Computed values

## holmium niobium carbide HoNbC₂ (space group Fd3̄m)
DFT (r2SCAN) results
average volume per atom: 13 Å³/atom

## cesium mercury oxide Cs₂HgO₂ (space group I4/mmm)
PBE+D3 results
average volume per atom: 29 Å³/atom
lab value: volume = 27.46 Å³/atom (diffraction)

## titanium molybdenum nitride TiMoN₂ (space group P3m1)
DFT-PBEsol results
average volume per atom: 12 Å³/atom

## CuAu-ordered InGaP₂ (space group P4̄m2), (001) plane strained biaxially by -1.5%
GFN1-xTB (tight binding) results
average volume per atom: 24 Å³/atom